Calculated properties

Calculations on magnesium replacing copper (MgCu) in AgCu$_{2}$PSe$_{4}$ [I$\bar{4}$2m, tetragonal] (in the growth that favours it most) with r2SCAN with HSE06 band edges (remark: further charges may be stable) yield a formation energy with Fermi level at valence band top (charge +1) of 0.47 eV and a formation energy with Fermi level at valence band top (charge 0) of 1.71 eV.
With r²SCAN, we obtain for Ni2HfGa [Fm-3m] a volume of 13.6 Å³/atom. When it is measured, the volume is 13.81 Å³/atom (diffraction).
Calculations on lanthanum replacing calcium (LaCa) in Ca$_{3}$HfZr$_{2}$N$_{6}$ (calcium hafnium zirconium nitride) [C2/m, monoclinic] (site 2a at 0 0 0, in the growth that favours it most) with r2SCAN with HSE06 band edges yield a formation energy with Fermi level at valence band top (charge +1) of -1.39 eV and a formation energy with Fermi level at valence band top (charge 0) of 0.02 eV.
With PET-MAD-S 1.6+D3(BJ) (machine-learned potential), we obtain for MgY$_{2}$Se$_{4}$ (magnesium yttrium selenide) [Aem2, orthorhombic] a volume of 31.6 Å³/atom.
Calculations on NaPuO(AsO$_{4}$) [C2/c, monoclinic] with r2SCAN+U yield a formation energy of -2.40 eV/atom.
With r²SCAN, we obtain for ScHf$_{7}$ intermetallic [Immm, orthorhombic] a resistivity times mean free path along worst axis of 34.4 ×10⁻¹⁶ Ω m².
Calculations on ZnNi$_{2}$F$_{6}$ (zinc nickel fluoride) [P4$_{2}$/mnm, tetragonal] with r2SCAN+U yield a rms displacement along one axis at 0 K (Zn) of 0.041 Å, a rms displacement along one axis at 0 K (Ni) of 0.040 Å and a rms displacement along one axis at 0 K (F) of 0.061 Å.
With the RPA on formation and cohesion (on r2SCAN's orbitals), we obtain for ZrFeSi (zirconium iron silicide) [Pnma, orthorhombic] a cohesive energy by the RPA of 5.57 eV per atom.
Calculations on Cs2Ba3Cu2Sb2S10 [C2/m] with r2SCAN+rVV10 and r2SCAN yield an electron Frohlich coupling of 2.74, an electron polaron binding of 59 meV, an electron polaron mass of 2.1 m_e, a hole Frohlich coupling of 4.37, a hole polaron binding of 97 meV and a mean longitudinal polar phonon of 21 meV.
Calculations on La$_{3}$NpP$_{2}$N$_{8}$ [P$\bar{3}$m1, trigonal] with r²SCAN yield a mean Bader basin volume (La) of 19.2 Å³, a mean Bader basin volume (Np) of 14.6 Å³, a mean Bader basin volume (P) of 3.5 Å³ and a mean Bader basin volume (N) of 14.5 Å³.
Calculations on NaV3(SO4)2(OH)6 [R-3m] with r2SCAN+U yield an elastic constant (C11) of 148 GPa, an elastic constant (C12) of 44.2 GPa, an elastic constant (C13) of 36.8 GPa, an elastic constant (C33) of 65.9 GPa, an elastic constant (C44) of 36.8 GPa and an elastic constant (C14) of -3.2 GPa.
With r²SCAN, we obtain for KCa$_{2}$NpO$_{6}$ (potassium calcium neptunium oxide) [R3, rhombohedral] an energy above hull of 72 meV/atom, a cohesive energy of 5.52 eV/atom, a density of 4.74 g/cm³ and a formation energy with spin-orbit coupling of -2.918 eV/atom.